DFT results

Within PET-MAD-S 1.6 (machine-learned potential), tetragonal BaMgZnGa2 (space group I-4m2) is found to have a volume of 23.6 Å³/atom.
A random alloy of Ti0.25Sc0.75Rh3 (space group Pm-3m) was studied in DFT-r2SCAN, where its volume equals 14.6 Å³/atom.
Within revPBE+D3, P-phase sodium niobate is found to have a volume of 11.9 Å³/atom. When it is measured, the volume is 11.88 Å³/atom (diffraction).
triclinic Mn6PdPt3Ni4 (space group P1) was studied in DFT-PBEsol (remark: not the ground state), where its volume equals 13.1 Å³/atom.
cubic MgZn3O4 (space group P-43m) was studied in GAM, where its volume equals 12.7 Å³/atom.
hexagonal titanium diboride was studied in DFT-PBEsol, where its volume equals 8.4 Å³/atom. In the lab, it shows a volume of 8.55 Å³/atom (diffraction).
monoclinic KZn2I5 (space group C2) was studied in AM05, where its volume equals 43.8 Å³/atom.
orthorhombic Sc4Mg2HfTaAs8 (space group Cmmm) was studied in DFT-r2SCAN, where its volume equals 20.1 Å³/atom.
Within r2SCAN+rVV10, tetragonal Ca4PuTe5 (space group I4/mmm) is found to have a volume of 31.9 Å³/atom.
Within r2SCAN+rVV10, orthorhombic Nb5Pd2 (space group Fmmm) is found to have a volume of 16.8 Å³/atom.
hexagonal vanadium antimonide (space group P6/mmm) was studied in DFT-PBEsol, where its volume equals 18.9 Å³/atom.
cubic Cu7Zn (space group Fm-3m) was studied in DFT-r2SCAN, where its volume equals 11.7 Å³/atom.
Within r2SCAN+rVV10, monoclinic Zr5N6 (space group C2/m) is found to have a volume of 12.8 Å³/atom.
Within HSE06+D3(BJ), IrSnSe4 (space group C2/m) (-0.8% biaxial strain in the (100) plane) is found to have a volume of 21.4 Å³/atom.
RhPd4 (space group R-3m) was studied in DFT-PBEsol, where its volume equals 14.3 Å³/atom.
Within PET-OMat-S (machine-learned potential), trigonal NaInMoF6 (space group P312) is found to have a volume of 19.0 Å³/atom.
Within DFT-r2SCAN, Heusler FeCo2Ga (under 6 GPa) is found to have a volume of 11.1 Å³/atom. As measured, FeCo2Ga (Fm-3m) at ambient pressure has a volume of 11.80 Å³/atom (diffraction).
tetragonal BeCu2SnTe4 (space group I-4) (-2.4% [100] uniaxial strain) was studied in DFT-PBEsol, where its volume equals 26.2 Å³/atom.
tetragonal Sr2V5O9 (space group P4/mmm) was studied in DFT-r2SCAN, where its volume equals 10.8 Å³/atom.
Within DFT-r2SCAN, rhombohedral Rb3WO3F3 (space group R3) is found to have a volume of 19.0 Å³/atom.
Within DFT-r2SCAN, orthorhombic FeIrSi (space group Pnma) is found to have a volume of 12.7 Å³/atom.
triclinic PdAg2Au2 (space group P-1) was studied in DFT-r2SCAN, where its volume equals 16.9 Å³/atom.
CsRb3Au2Bi2 (space group Pm) was studied in mBEEF, where its volume equals 42.8 Å³/atom.
trigonal V2Cr2GaSnC2 (space group P-3m1) (superlattice with 2/2 periodicity) was studied in DFT-PBEsol, where its volume equals 12.0 Å³/atom.
Mg2Si (space group Fm-3m) (-2.4% uniaxial strain along [001]) was studied in DFT-r2SCAN, where its volume equals 20.8 Å³/atom. In the lab, unstrained Mg2Si (Fm-3m) shows a volume of 21.34 Å³/atom (diffraction).
tetragonal ScZrTe (space group P4/nmm) was studied in DFT-r2SCAN, where its volume equals 22.8 Å³/atom.
Within DFT-r2SCAN, tetragonal MgCdZnSnS4 (space group I-4) is found to have a volume of 24.8 Å³/atom.
Within DFT (LDA), tetragonal yttrium orthovanadate (space group P4/nbm) is found to have a volume of 11.2 Å³/atom. Measurements on YVO4 (I41/amd) find a volume of 13.28 Å³/atom (diffraction).
Within rVV10, Bi2S2Te (space group C2/m) is found to have a volume of 29.8 Å³/atom.
chalcopyrite manganese germanium diarsenide was studied in r2SCAN+rVV10, where its volume equals 23.1 Å³/atom.
GaAl5P5As (space group P3m1) (-2.4% biaxial strain in the (0001) plane) was studied in DFT-r2SCAN, where its volume equals 20.1 Å³/atom.
Within DFT-r2SCAN, tetragonal Sc2NiPtC (space group P4/mmm) is found to have a volume of 14.9 Å³/atom.